At the r2SCAN level, farringtonite (Mg3(PO4)2) shows a volume at 300 K of 12.34 Å³/atom, a density at 300 K of 2.72 g/cm³, a static bulk modulus of 77 GPa, a bulk modulus at 0 K of 74 GPa, a bulk modulus at 300 K of 73 GPa and a heat capacity at constant pressure at 300 K of 212 J/(mol K). When Mg3(PO4)2 (P21/c) is measured, the volume is 12.18 Å³/atom (diffraction), the density is 2.74 g/cm³ (farringtonite, measured specific gravity), the bulk modulus is 81.6 GPa (chopinite (Mg-sarcopside), Mg3(PO4)2-II, powder, 300 K, synchrotron energy-dispersive XRD) and the heat capacity is 213.47 J/(mol K) (298 K).
At the r²SCAN+rVV10, harmonic, at constant volume level, Ni7SbAs2 (#139) shows a harmonic heat capacity at 298 K by r2SCAN of 233 J/(mol K).
According to r²SCAN+rVV10, Ta3S2 (#139) has an energy above hull of 140 meV/atom, a cohesive energy of 6.98 eV/atom, a states at Fermi level of 0.36 per eV per atom, an unenhanced Sommerfeld coefficient of 4.20 mJ/(mol K²), a density of 11.64 g/cm³ and a formation energy with spin-orbit coupling of -0.752 eV/atom.
According to r2SCAN, Ca2Ni4SnAs3 (#115) has an energy above hull of 59 meV/atom, a cohesive energy of 4.09 eV/atom, a states at Fermi level of 0.58 per eV per atom, an unenhanced Sommerfeld coefficient of 13.7 mJ/(mol K²), a density of 6.46 g/cm³ and a formation energy with spin-orbit coupling of -0.625 eV/atom.
At the ab initio molecular dynamics (r²SCAN, at a learned potential's melting point) level, NiSi5 (#164) (temperature: melting, phases: both) shows a heat of fusion by ab initio dynamics of 232.2 kJ/mol, a change of volume on melting of -5.3 %, a density of the melt at the calculated melting point, by ab initio dynamics of 3.27 g/cm³, a mean diffusion coefficient of the melt's atoms at the calculated melting point, by ab initio dynamics of 5.9 10⁻⁵ cm²/s, a density of states at the Fermi level of the melt at the calculated melting point, by ab initio dynamics of 0.40 per eV and atom and a volume of the crystal at the calculated melting point, by ab initio dynamics of 17.78 Å³ per atom.
At the r2SCAN level, Ca2AgF6 (#2) shows an isochoric heat capacity (50 K) of 34.2 J/(mol K), an isochoric heat capacity (100 K) of 99.0 J/(mol K), an isochoric heat capacity (200 K) of 171.9 J/(mol K), an isochoric heat capacity (298 K) of 198.0 J/(mol K), an isochoric heat capacity (600 K) of 216.9 J/(mol K) and an isochoric heat capacity (1000 K) of 221.4 J/(mol K).
At the r2SCAN level, Fe2Se3 (C2/m) shows a vibrational entropy (50 K) of 24.0 J/(mol K), a vibrational entropy (100 K) of 72.5 J/(mol K), a vibrational entropy (200 K) of 144.5 J/(mol K), a vibrational entropy (298 K) of 191.5 J/(mol K), a vibrational entropy (600 K) of 277.0 J/(mol K) and a vibrational entropy (1000 K) of 340.5 J/(mol K).
According to PBEsol+DMFT, HfZrTiNi4As3P (#6) (+1% isotropic strain within the (001) plane) has an electronic heat capacity coefficient γ of 5.13 mJ/(mol K²).
According to r2SCAN, WCo2Ni6 (#12) has an energy above hull of 95 meV/atom, a cohesive energy of 4.99 eV/atom, a states at Fermi level of 0.97 per eV per atom, an unenhanced Sommerfeld coefficient of 20.52 mJ/(mol K²), a density of 10.93 g/cm³ and a formation energy with spin-orbit coupling of 0.052 eV/atom.
At the r²SCAN, harmonic level, PdHg (#198) shows a ratio of the lowest phonon gap's upper edge to its lower (1 if there is no gap) by r2SCAN of 1.11, a zero-point energy by r2SCAN of 17.3 meV per atom and a vibrational entropy at 298 K by r2SCAN of 97.0 J/(mol K).
At the PBEsol+DMFT level, MoSn3S2Se6 (#156) shows an electronic heat capacity coefficient γ of 9.98 mJ/(mol K²).
According to r2SCAN, Sc8GaTe3 (#6) has an energy above hull of 0.0 meV/atom, a cohesive energy of 4.33 eV/atom, a states at Fermi level of 0.64 per eV per atom, an unenhanced Sommerfeld coefficient of 18.2 mJ/(mol K²), a density of 4.80 g/cm³ and a formation energy with spin-orbit coupling of -0.840 eV/atom.
At the r2SCAN level, La2O2(CN2) (#164) shows a vibrational entropy (50 K) of 11.2 J/(mol K), a vibrational entropy (100 K) of 41.3 J/(mol K), a vibrational entropy (200 K) of 103.6 J/(mol K), a vibrational entropy (298 K) of 152.6 J/(mol K), a vibrational entropy (600 K) of 254.1 J/(mol K) and a vibrational entropy (1000 K) of 336.7 J/(mol K).
According to r2SCAN, ScHfPSe (#160) has an energy above hull of 101 meV/atom, a cohesive energy of 5.64 eV/atom, a states at Fermi level of 0.20 per eV per atom, an unenhanced Sommerfeld coefficient of 1.92 mJ/(mol K²), a density of 7.16 g/cm³ and a formation energy with spin-orbit coupling of -1.560 eV/atom.
According to r²SCAN+rVV10, amorphous Sb37Ge27Te36 (remark: a learned potential made the glass) has a vibrational entropy at 300 K of 5.57 k_B per atom and a zero-point energy of 20.4 meV/atom.
At the r2SCAN level, NbPd4Cu2 (#1) shows an energy above hull of 88 meV/atom, a cohesive energy of 4.59 eV/atom, a states at Fermi level of 0.50 per eV per atom, an unenhanced Sommerfeld coefficient of 8.19 mJ/(mol K²) and a density of 10.68 g/cm³.